Lattice constant c: theory against experiment

LaCuOS (P4/nmm)
- calculated, HSE06: 8.561 Å
- calculated, r2SCAN: 8.53 Å
- calculated, PBE0: 8.555 Å
- calculated, revTPSS: 8.41 Å
- calculated, r2SCAN+rVV10: 8.466 Å
- calculated, PBEsol: 8.381 Å
- calculated, LDA: 8.299 Å
- calculated, PBE: 8.556 Å
- expt.: 8.522 Å (polycrystal, X-ray diffraction)
- expt.: 8.53 Å (X-ray diffraction)
- expt.: 8.521 Å
- expt.: 8.517 Å (diffraction)

Sr2MgH6 (P-3m1)
- calculated, HSE06: 4.189 Å
- calculated, r2SCAN: 4.19 Å
- calculated, PBEsol: 4.148 Å
- expt.: 4.171 Å (293 K, powder diffraction)

ZnP4 (P41212)
- calculated, PBEsol: 14.39 Å
- calculated, r2SCAN: 14.51 Å
- expt.: 14.54 Å

LiNbO3-type NiPbO3
- calculated, PBE+U: 14.4 Å
- expt.: 14.09 Å

PrCoGe3 (I4mm)
- calculated, PBEsol: 9.749 Å
- expt.: 9.829 Å (single crystal, 300 K, single-crystal X-ray diffraction)

U2Fe3Ge (P63/mmc)
- calculated, PBEsol: 7.404 Å
- expt.: 7.85 Å

C40 MoSi2
- calculated, PBEsol: 6.569 Å
- calculated, PBE: 6.61 Å
- calculated, r2SCAN: 6.578 Å
- calculated, LDA: 6.531 Å
- calculated, HSE06: 6.547 Å
- expt.: 6.55 Å (β, CrSi2 type)
- expt.: 6.529 Å (CrSi2 type (C40), high-temperature)
- expt.: 6.559 Å (CrSi2 type (C40), high-temperature)
- expt.: 6.56 Å (CrSi2 type, low-temperature phase)

RbNaS (P4/nmm)
- calculated, HSE06: 7.588 Å
- calculated, PBEsol: 7.541 Å
- calculated, r2SCAN: 7.556 Å
- expt.: 7.559 Å (diffraction)
- expt.: 7.56 Å (anti-PbFCl)